First-principles data

compound & symmetry & system & functional & result & measured \\
\hline
zinc blende beryllium selenide & - & external pressure of 4 GPa & DFT-PBEsol & calculated E$_{g}$^dir 4.629 eV & BeSe (zincblende, F-43m) at ambient pressure: smallest direct gap = 5.5 eV (direct gap at zone centre) \\
L21 AlMnCu$_{2}$ & - & - & DFT-r2SCAN & heat of formation -0.23 eV/atom & - \\
MnNaP(100) surface & P4/nmm & 7.4 Å thick film & SevenNet-0 (machine-learned potential) & surface energy σ 0.83 J/m2 & - \\
CsP$_{2}$N$_{3}$F$_{2}$ & P31m & - & DFT-HSE06 & calculated E$_{gap}$ 6.38 eV & - \\
BiSr & Cmcm & - & r2SCAN, from the optical spectrum & ω$_{p}$,intra 3.39 eV & - \\
TaSnS$_{2}$ & P6$_{3}$/mmc & - & DFT-r2SCAN & cell volume per atom 21.0 Å³/atom & volume = 20.49 Å³/atom (diffraction) \\
Pt$_{2}$ErSi$_{2}$(100) surface & I4/mmm & - & DFT-r2SCAN & surface energy σ 1.38 J/m2 & - \\
breithauptite (NiSb) & P63/mmc & - & AM05 & near-Fermi-level density of states (DOS, window half-width ≈ 0.2 eV) 0.550 states/eV per atom; average v$_{F}$ 6.294 10⁵ m/s; VRH shear modulus G 55.85 GPa; E$_{Hill}$ 146.4 GPa; elastic stiffness constant C$_{11}$ 191.1 GPa; elastic stiffness constant C$_{12}$ 105.2 GPa & - \\
Ta2MoS6 & P3m1 & - & r2SCAN, for the best-conducting or the mean polarisation & E$_{pl}$ of the lowest plasmon mode (best-conducting or average polarization) 22.23 eV & - \\
CdLi$_{2}$SiTe$_{4}$ & I$\bar{4}$ & - & DFT-r2SCAN & calculated density 4.43 g/cm³; energy above the lowest-energy combination of other phases -3 meV/atom & - \\
Sn$_{6}$WMo$_{2}$ & C222 & - & mBJ & m$_{h}$* (harmonic average over directions) 0.669 m₀ & - \\
antimony oxychloride & Pnma & - & DFT-HSE06 & calculated minimum vertical gap between the valence and conduction bands 3.22 eV & - \\
LiCdF3 & Pm-3m & - & DFT-PBEsol & VRH shear modulus G 16.58 GPa; E$_{Hill}$ 45.81 GPa; elastic stiffness constant C$_{11}$ 129.0 GPa; elastic stiffness constant C$_{12}$ 32.03 GPa; elastic stiffness constant C$_{44}$ 6.46 GPa & - \\
NaBeF3 & I-4 & - & r2SCAN+rVV10 & cell volume per atom 15.6 Å³/atom & - \\
0.23% Zr-doped Cu with 30 nm grains and Σ5(100) twist GBs & - & - & PBE activation and segregation energies in a Korhonen-type stress, solute and void model & log10(lifetime in hrs) 2.93 & - \\
gamma-gallium selenide & - & - & PBE+D3(BJ) & calculated max. energy gap near E$_{F}$ 0.780 eV; calculated highest occupied to lowest unoccupied eigenvalue gap 0.780 eV & band gap = 2.0 eV \\
γ-CuTi-type AgZr & - & - & SCAN & near-Fermi-level density of states (DOS, window half-width ≈ 0.2 eV) 0.522 states/eV per atom; average v$_{F}$ 5.236 10⁵ m/s & - \\
W$_{4}$Rb$_{2}$O$_{13}$ & Cmm2 & - & DFT-r2SCAN & largest e$_{33}$ over all crystal orientations 3.93 C m⁻²; hydrostatic piezoelectric strain constant 12.9 pC/N; max. k_t² 41.0 %; minimum principal piezoelectric strain coefficient for a field along the polar axis -11.2 pC/N; max. thickness-shear k² 6.6 %; highest e$_{31}$,f of a substrate-clamped film 2.41 C m⁻² & - \\
manganese(II) fluoride & P$\bar{3}$m1 & - & r2SCAN+rVV10 & largest site-resolved magnetic moment 4.25 μB; magnetization 0.00 T; energy of the lowest non-ferromagnetic order relative to the ferromagnetic state -1 meV per magnetic atom & MnF2 (rutile, P42/mnm): ordered moment = 5 μB (for Mn) \\
cubic germanium telluride & Fm$\bar{3}$m & - & DFT (LDA) & heat of formation -0.09 eV/atom & GeTe (R3m): formation enthalpy = -49.5 kJ/mol (powder, 298 K) \\
ZrCoH3 & Cmcm & - & DFT-r2SCAN & heat of formation -0.44 eV/atom & - \\
ordered Cs$_{0.5}$Li$_{0.5}$BeAs & P$\bar{3}$m1 & - & r2SCAN+rVV10 & magnetic moment 0.00 μB per atom & - \\
CdPbTe$_{2}$ & P6$_{3}$mc & 2D sheet, 2L & rVV10 & cleavage energy E$_{cl}$ 1.05 J/m2 & - \\
HgPtPd$_{4}$Gd$_{2}$ & Pmmm & - & DFT-r2SCAN & cell volume per atom 18.2 Å³/atom & - \\